formula, source, unit cell volume
"P2W (Cmc21, Z = 4, diffraction)", experimental, "175.7 Å³, or 14.64 Å³ per atom"
"RbSrCO3F (P-6m2, Z = 1)", experimental, "116.5 Å³, or 16.65 Å³ per atom"
"ThNi2 (AlB2 type, P6/mmm, Z = 1)", experimental, "52.2 Å³, or 17.40 Å³ per atom"
"BaPtSb (ordered AlB2 type, P-6m2, Z = 1)", experimental, "86.99 Å³, or 29.00 Å³ per atom"